According to DFT (r2SCAN), HfPd5Zn (P4/mmm) has a Hf-5d N(EF) per eV per Hf atom of 0.61, a Pd-4d N(EF) per eV per Pd atom of 0.15 and a Zn-3d N(EF) per eV per Zn atom of 0.008.
At the r²SCAN+rVV10 level, C16H16Br2O4S2 (C2/c) shows a nearest-neighbour C–H distance of 1.08 Å, a shortest C–C distance of 1.37 Å, a nearest-neighbour C–O distance of 1.41 Å, a nearest-neighbour C–S distance of 1.72 Å and a nearest-neighbour C–Br distance of 1.87 Å.
At the HSEsol level, NbRuRhCu (Pmmm) shows a lowest q = 0 optical phonon frequency ν_opt (minus sign if imaginary) of 133.0 cm^-1.
At the r²SCAN+rVV10 level, Pu2IBr3 (C2/m) shows an average Bader volume of Pu of 23.7 Å³, an average Bader volume of I of 43.8 Å³ and an average Bader volume of Br of 35.6 Å³.
At the r²SCAN+SOC level, GaS (gallium monosulfide) (Pnnm) shows an Eg (r2SCAN+SOC) of 2.13 eV. Measurements on GaS (beta, hexagonal layered, P63/mmc) find a band gap of 2.62 eV (single crystal, 10 K, optical transmission).
According to r²SCAN+U shifted to the HSE06 gap, Sr5Fe4MoO15 (C2/m) has a computed optical absorption onset relative to Eg of 0.12 eV, a direct optical absorption onset E_onset at 10 μm⁻¹ of 0.93 eV, a linear absorption coefficient (direct transitions, 589 nm) of 17 per μm and an ideal solar cell efficiency for a 0.5 μm thick absorber with direct absorption only of 18.6 %.
At the r²SCAN+rVV10 level, the AlGaN2(100) [wurtzite (11-20)]/CdCN2(01-12) interface shows a work of separation per unit area of 1.32 J/m², a shortest interatomic distance across the interface of 1.88 Å and an interface dipole of 0.72 eV.
According to r²SCAN+rVV10, LaIn3S6 (P21/m) has a volumetric mass density of 5.03 g/cm^3, an energy relative to the most stable decomposition products of 17 meV per atom and an energy of cohesion of 4.27 eV/atom. In the lab, LaIn3S6 (orthorhombic, Pbam) shows a density of 4.1 g/cm³ (directly measured density).